{"compound": "VTi2SiC4", "space_group": "P3m1", "method": "PET-OMat-S (machine-learned potential)", "volume [Å3/atom]": 12.1}
{"compound": "Mn₂Zn₅", "space_group": "#15", "method": "r²SCAN", "volume [Å3/atom]": 14.1}
{"compound": "Ti₄NiPd", "space_group": "#123", "method": "EAM (force field)", "remark": "doubtful: it relaxed to a cell whose proportions differ from the given one's by over 8%", "volume [Å3/atom]": 16.2}
{"compound": "Ag3(AsO4)2", "space_group": "P-1", "method": "r²SCAN", "volume [Å3/atom]": 14.0}
{"compound": "PtRh₄", "space_group": "#87", "method": "GGA-PBEsol", "volume [Å3/atom]": 13.8}
{"compound": "WNiP", "space_group": "#189", "system": "uniaxially strained by -3.6% along [0001]", "method": "MACE-MPA-0 (machine-learned potential)", "volume [Å3/atom]": 12.2}
{"compound": "Hf₄TcZn₃", "space_group": "#123", "method": "r²SCAN", "volume [Å3/atom]": 17.6}
{"compound": "AlB2-type TiB2", "space_group": "P6/mmm", "system": "+1.2% uniaxial strain along [11-20]", "expt.": "unstrained TiB2 (P6/mmm): volume 8.55 Å³/atom (diffraction)", "method": "GGA-PBEsol", "volume [Å3/atom]": 8.5}